| Formula | Space group | Case | lab value | Theory | Remark | Result |
|---|---|---|---|---|---|---|
| yttrium uranium arsenide Y2UAs3 | I4/mmm | - | - | r2SCAN | - | Bader volume averaged over Y sites 15.8 Å^3; Bader volume averaged over U sites 22.0 Å^3; Bader volume averaged over As sites 32.0 Å^3 |
| Zn4BeS5 | I-4m2 | Zn vacancy, site 4e at 0 0 0.2 | - | r²SCAN with HSE06 band edges | further charges may be stable | luminescence band width at room temperature for capture of an electron by the defect with charge -1 0.34 eV |
| titanium molybdenum boride TiMoB | Cmcm | (010) facet | - | r2SCAN | - | DFT-r2SCAN adsorption energy of atomic hydrogen -0.81 eV; OH adsorption energy using the regularized-restored SCAN (r²SCAN) functional -1.865 eV; r2SCAN adsorption energy of H relative to that of OH 1.06 eV |
| calcium manganese oxide Ca2MnO3 | P-3m1 | - | - | HSE06 | - | largest sphere-integrated Mn moment magnitude 4.33 μB |
| CuSbS3 | R-3 | - | - | r²SCAN+rVV10 | - | crystal density 4.52 g/cm3; formation energy with respect to competing phases 38 meV per atom; cohesive energy per atom 3.48 eV atom⁻¹ |
| potassium beryllium fluoride K3BeF5 | I4/mcm | - | - | r²SCAN shifted to the HSE06 gap | - | static refractive index n(0) 1.40; electronic part of the relative permittivity (εel) 1.95; refractive index at 589 nm 1.40; long-wavelength birefringence 0.001; birefringence Δn at 589 nm 0.001; Abbe number Vd 120 |
| rubidium aluminum fluoride RbAlF4 | Pmmn | temp. 300 K | - | r2SCAN | - | median phonon MFP for thermal transport 2.5 nm; thermal-conductivity-weighted median phonon group velocity 2.6 km s⁻¹; median phonon scattering time for heat-carrying modes 0.89 ps |
| hafnium zirconium oxide HfZrO4 | Pc | La_Hf-La_Zr pair, ordered alloy | - | PBE0 | - | association energy (isolated defects minus complex) for La_Hf^{0} + La_Zr^{0} ⇌ (La_Hf–La_Zr)^{0} 0.79 eV; association energy (isolated defects minus complex) for La_Hf^{1-} + La_Zr^{1-} ⇌ (La_Hf–La_Zr)^{2-} -0.06 eV |
| YNbO4 | I41/amd | - | YNbO4 (C2/c): band gap = 4.4 eV (transmittance) | mBJ | - | calculated minimum direct energy gap 4.929 eV |
| NaH3Se2O6 | P21/c | - | - | r2SCAN | - | electron effective mass 1.80 mₑ |
| BaIr3Si7 | R-3c | - | - | r2SCAN | - | electric field gradient (EFG) Vzz at barium nuclei 12.9 ×10²¹ V/m²; barium electric field gradient (EFG) asymmetry parameter 0.00; absolute value of the nuclear quadrupole coupling constant of barium 73.4 MHz; position of the highest-frequency peak in the barium NQR spectrum 36.7 MHz |
| yttrium scandium indium nitride Y6ScInN8 | P2/m | uniaxial strain ∥ [100]: +1.6% | - | optB88-vdW | - | calculated minimum direct energy gap 0.501 eV |
| In2Ge2O7(010) [C2/m] on top of GeO2(100) [P42/mnm] | - | - | - | r²SCAN+rVV10 with HSE06 band edges | - | Ev(film) - Ev(substrate) 0.43 eV; Ec(film) - Ec(substrate) 0.56 eV |
| Mg2TeSe | P3m1 | Br on Se's site, in the growth that favours it most | - | r²SCAN+rVV10 with HSE06 band edges | further charges may be stable | formation energy in the +1 charge state with the Fermi level at the valence band maximum -1.32 eV; formation energy in the -1 charge state with the Fermi level at the valence band maximum 4.36 eV |
| Co2MnV3P6O24 | P1 | - | - | r²SCAN+U | - | calculated Eg^dir 0.37 eV |
| lanthanum aluminum oxide LaAlO3 | Cmcm | Mg_La, Wyckoff 8e, fractional coordinates (0.33, 0, 0), defect formation energy minimized over allowed chemical potentials | - | r²SCAN with HSE06 band edges | - | defect formation enthalpy with the Fermi energy at midgap 1.77 eV |